[experimental] HfO2 (fluorite, Fm-3m, Z = 4): unit cell volume = 133.8 Å³
[experimental] NaFeO2 (O3-type layered, R-3m, hexagonal axes, 12 atoms per cell, powder, hexagonal setting, crystallographic value from earlier work): unit cell volume = 127.1 Å³
[experimental] Os (hcp, P63/mmc, 2 atoms per cell, 293 K): unit cell volume = 27.99 Å³
[experimental] Mg3BH3O6 (P63/m, 26 atoms per cell, diffraction): unit cell volume = 214.9 Å³
[experimental] PH3O4 (P212121, Z = 8, 295 K, diffraction): unit cell volume = 551.1 Å³
[experimental] Ca3AsN (Pnma, Z = 4, powder diffraction): unit cell volume = 430.8 Å³
[experimental] Ba3In2O5F2 (I4/mmm, 24 atoms per cell, joint powder X-ray and neutron refinement): unit cell volume = 398.7 Å³
[experimental] CsMnBr3 (P63/mmc, 10 atoms per cell, powder X-ray diffraction): unit cell volume = 327.6 Å³
[experimental] PrNiO3 (Pnma, Z = 4, diffraction): unit cell volume = 221.8 Å³
[experimental] Rb2NaRhF6 (elpasolite, Fm-3m, 40 atoms per cell, powder): unit cell volume = 612.4 Å³
[experimental] TlCdCl3 (Pnma, Z = 4, diffraction): unit cell volume = 528.8 Å³
[experimental] CaH2O2 (P-3m1, Z = 1, diffraction): unit cell volume = 54.82 Å³
[experimental] SrF2 (fluorite type (C1), Fm-3m, 12 atoms per cell): unit cell volume = 194.5 Å³
[experimental] Bi2Fe4O9 (orthorhombic Pbam, Pbam, 30 atoms per cell, 200 K, neutron powder diffraction): unit cell volume = 404.2 Å³
[experimental] SrMnO3 (4H hexagonal, P63/mmc, Z = 4, powder, diffraction): unit cell volume = 232.8 Å³
[experimental] YRh5 (P6/mmm, 6 atoms per cell, diffraction): unit cell volume = 98.29 Å³
[experimental] Sn7Ir3 (Im-3m, 40 atoms per cell, diffraction): unit cell volume = 818.2 Å³
[experimental] UO2 (face-centred cubic, Fm-3m, Z = 4): unit cell volume = 163.4 Å³
[experimental] C14H14CuN4O8 (P-1, Z = 1, 130 K, diffraction): unit cell volume = 372.9 Å³
[experimental] Ni3B7ClO13 (Pca21, Z = 4, diffraction): unit cell volume = 870.3 Å³
[experimental] CaSiNi2 (P63/mmc, 8 atoms per cell, diffraction): unit cell volume = 137.3 Å³
[experimental] PrP3O9 (C2221, Z = 4, diffraction): unit cell volume = 701.3 Å³
[experimental] TlIn3S5 (C2/m, Z = 4, diffraction): unit cell volume = 848.3 Å³
[experimental] Rb2Cr3O10 (Pbca, 120 atoms per cell, diffraction): unit cell volume = 2053 Å³